DFT results

Formula, Space group, Case, Method, Remark, Result, measured
LuPd(100) on TiO2(112) [I4_1/amd], -, -, r2SCAN+rVV10, this method failed a lab check: work of separation, work of separation 2.60 J/m², -
Ag2GaBO4, "I-4, #82", hole trapped by its own lattice distortion, r2SCAN meta-GGA, -, trapping energy 0.61 eV; level above valence band 1.40 eV; distortion energy 0.79 eV; hopping barrier 0.29 eV, -
sinoite (disilicon dinitride oxide), -, O vacancy (V_O), HSE06 hybrid DFT, -, transition level above valence band (+2/0) 1.33 eV; transition level below conduction band (+2/0) 5.28 eV; transition level above valence band (0/-1) 5.75 eV; transition level below conduction band (0/-1) 0.86 eV; transition level above valence band (-1/-2) 6.27 eV; transition level below conduction band (-1/-2) 0.34 eV, -
P2TeO7, "P-1, #2", -, r2SCAN meta-GGA, -, electron mass (at 3° from c) 0.74 m_e; electron mass (at 16° from [1−10]) 1.2 m_e; electron mass (at 24° from the normal to the bc plane) 5.1 m_e, -
CaTa2O(P4O13)(P2O7), "C2/m, #12", "Cl-for-O substitution (Cl_O), 4i site at (0.28, 0, 0.46), under the growth conditions most favorable for the defect", r2SCAN with HSE06 band edges, further charges may be stable, formation energy with Fermi level at valence band top (charge +1) -3.29 eV; formation energy with Fermi level at valence band top (charge 0) 0.35 eV, -
Zr2Rh12Si7, "P-3, #147", -, r2SCAN meta-GGA, -, colour CIELAB (L*) 80; colour CIELAB (a*) -1; colour CIELAB (b*) 5; colour CIELAB (C*) 5, -
ceria (CeO2), "Fm-3m, #225", Y-for-Ce substitution (Y_Ce), HSE06 hybrid DFT, -, transition level above valence band (+2/+1) 1.01 eV; transition level below conduction band (+2/+1) 2.50 eV; transition level above valence band (+1/-1) 1.19 eV; transition level below conduction band (+1/-1) 2.32 eV, -
Zr6MoAg, "C2/m, #12", "W-for-Mo substitution (W_Mo), 1/4 substitution", r2SCAN meta-GGA, -, lattice constant a 6.669 Å; lattice constant b 6.671 Å; lattice constant c 8.315 Å; mean distance from the doped site to its 8 nearest neighbours 2.911 Å; change in volume per atom 0.073 %, -
CuAu-ordered InGaSb2, P-4m2, Co on Ga's site, "r2SCAN+rVV10, against HSE06's band edges", -, "defect's acceptor level, above the valence-band top 0.03 eV; defect's deepest level, from the nearer band edge 0.03 eV", -
CaRuBO5, C2/c, -, r2SCAN meta-GGA, -, energy above hull 70 meV/atom; cohesive energy 5.74 eV/atom; density 4.64 g/cm³, -
K4BeAs2, R-3m, -, r2SCAN+rVV10 shifted to the HSE06 gap, -, calculated onset above band gap 0.81 eV; onset of direct absorption at 10 per μm 2.85 eV; direct absorption at 589 nm 0.29 per μm; efficiency of an ideal solar cell 0.5 μm thick by direct absorption 12.0 %, -
Ti5NiSb3, "P6_3/mcm, #193", -, r2SCAN meta-GGA, the magnetic order is undecided, net magnetic moment 0.00 μB per atom, -
CrPdAu6, "P4/mmm, #123", -, r2SCAN meta-GGA, -, mean Bader basin volume (Cr) 11.3 Å³; mean Bader basin volume (Pd) 15.5 Å³; mean Bader basin volume (Au) 18.2 Å³, -
Cu3Ga, "Imm2, #44", -, r2SCAN meta-GGA, -, width of hyperbolic range 0.00 eV; mean interband ε2 from 800 to 2500 nm 20, -
Au2Cr2O7, "C2/m, #12", -, r2SCAN meta-GGA, -, density 6.174 g/cm³; mean distance to the nearest neighbour 1.757 Å; lattice constant a 8.248 Å; lattice constant b 9.084 Å; lattice constant c 4.647 Å; β of the conventional cell 109.6 °, -
BaIr8P4, "I4/m, #87", -, r2SCAN meta-GGA, -, bulk modulus 223 GPa, -
CaC2, I4/mmm, +4.5% biaxial strain in the (001) plane, DFT (PBEsol), -, volume 16.8 Å³ per atom, unstrained CaC2 (P-1): volume 16.32 Å³/atom (diffraction)
La3Ir2Si3, "Cmcm, #63", -, r2SCAN meta-GGA, -, permittivity at 633 nm (ε1) 3.9; permittivity at 633 nm (ε2) 16, -
Rb2CaMgSb2, "P-4m2, #115", +1% uniaxial deformation along [001], evGW0@r2SCAN, -, calculated smallest direct gap 2.239 eV, -
LaFe3Al2, "P6/mmm, #191", -, r2SCAN meta-GGA, -, shear modulus 59.2 GPa; Young's modulus 147 GPa; Poisson ratio 0.24; density 5.94 g/cm³; hydrostatic bulk modulus 94.6 GPa; universal anisotropy index 0.11, -
RaCoO2Cl, "Cmcm, #63", -, r2SCAN+U, "Two compounds that might be among its lowest competing phases, Ra5Co5O13Cl (structure by analogy, space group P6_3/mmc, with 48 atoms in its primitive cell) and Ra2Co4O7Cl (structure by analogy, space group R-3m, with 28 atoms in its primitive cell), went uncalculated, so the energy above the hull may be too low", energy above hull 12 meV/atom, -
Ba3Bi2(PO4)4, "C2/c, #15", -, r2SCAN meta-GGA, -, bulk over shear modulus 2.24; longitudinal sound speed 4.18 km/s; transverse sound speed 2.21 km/s; mean sound speed 2.47 km/s; Debye temperature 300 K; minimum lattice thermal conductivity 0.79 W/(m K), -
Ta3SCl7, "Cm, #8", -, r2SCAN+rVV10, -, mean electron effective mass 3.80 electron masses, -
Cs2YbCl4, "I4/mmm, #139", ε_biax = +0.75% in the (001) plane, SevenNet-0+D3(BJ) (machine-learned potential), -, lowest optical phonon at the zone centre (negative if imaginary) 28.82 cm⁻¹, -